the silver tin telluride Ag2SnTe2 in P-3m1, no. 164 was studied in HSE, where its theoretical band gap equals 0.77 eV. Within GGA-PBEsol, the potassium yttrium sulfide KYS2 in R-3m, no. 166 ((0001) in-plane biaxial strain of -0.75%) is found to have a theoretical band gap of 2.11 eV. In experiments on KYS2 (R-3m), the band gap is 4.01 eV (doped, band edge in photoluminescence excitation).